Q: What does r2SCAN meta-GGA give for LaCuZnP$_{2}$ in P3m1, #156 (evaluated at temperature T = 300 K)?
A: The lattice thermal conductivity is 5.6 W/(m K), the isotopically pure lattice thermal conductivity is 5.7 W/(m K), the lattice thermal conductivity in 100 nm grains is 3.9 W/(m K), the lattice thermal diffusivity is 2.8 mm²/s, the isochoric heat capacity is 1.99 MJ/(m³ K) and the heat capacity weighted anharmonic linewidth percent of frequency is 1.7.

Task: estimate the r2SCAN+rVV10 result for a-Ge$_{50}$Se$_{32}$As$_{18}$ (remark: a learned potential made the glass).
Answer: density 4.918 g/cm³, Young's modulus 40.6 GPa, mean coordination 3.19, mean bond length 2.476 Å and formation energy -0.0246 eV/atom

Q: What does r2SCAN+SOC give for cesium silver indium chloride double perovskite?
A: The undoped conductivity over relaxation time (900 K) is 0.00081 ×10¹⁸ per Ω m s.

Q: What does r2SCAN meta-GGA give for a random alloy of Hf0.5Zr0.5SiO4 in I41/amd?
A: The mixing energy is 0.2 meV/atom, the interaction parameter is 0.005 eV per shared site, the density is 5.78 g/cm³ and the volume above Vegard's law is 0.0 %.

Task: estimate the r2SCAN meta-GGA result for Ti$_{2}$CuSb$_{3}$ in P$\bar{4}$m2, #115.
Answer: sizes of spin moments (with spin-orbit coupling, Ti) 0.31 μB and net spin moment (with spin-orbit coupling) 0.84 μB per formula unit

Q: What does r2SCAN meta-GGA give for LaNiO$_{6}$I in P312, #149?
A: The bulk modulus is 135 GPa.

Q: What does r2SCAN meta-GGA give for Sr$_{2}$Ga$_{2}$O$_{5}$ in Pbca, #61?
A: The electrons per atom (filled shells, Ga 4s) is 0.5, the band centre from the valence band top (filled shells, Ga 4s) is -4.89 eV, the electrons per atom (filled shells, Ga 4p) is 0.8, the band centre from the valence band top (filled shells, Ga 4p) is -2.67 eV, the electrons per atom (filled shells, O 2p) is 5.1 and the band centre from the valence band top (filled shells, O 2p) is -1.45 eV.

Task: estimate the r2SCAN meta-GGA result for ScHf$_{4}$Rh$_{5}$ in P4/mmm, #123.
Answer: colour CIELAB (L*) 66, colour CIELAB (a*) 15, colour CIELAB (b*) 6 and colour CIELAB (C*) 16

Task: estimate the r2SCAN meta-GGA result for KCo$_{5}$S$_{8}$ in C2/m, #12.
Answer: bulk over shear modulus 1.83, longitudinal sound speed 5.79 km/s, transverse sound speed 3.25 km/s, mean sound speed 3.62 km/s, Debye temperature 426 K and minimum lattice thermal conductivity 1.1 W/(m K)

Q: What does DFT (PBEsol) give for bismuth tantalate (BiTaO$_{4}$) in Cmc2$_{1}$, #36?
A: The volume is 13.8 Å³ per atom.
When BiTaO4 (Pnna) is measured, the volume is 13.72 Å³/atom (diffraction).

Task: estimate the r2SCAN meta-GGA result for KEuSiS4 in P21.
Answer: formation energy -1.48 eV per atom

Task: estimate the r2SCAN+rVV10 result for potassium pentadecaphosphide (KP$_{15}$) in P$\bar{1}$, #2.
Answer: field gradient Vzz (K) -1.64 ×10²¹ V/m², field gradient's asymmetry (K) 0.19, quadrupole coupling size (K) 2.39 MHz and highest NQR line (K) 1.20 MHz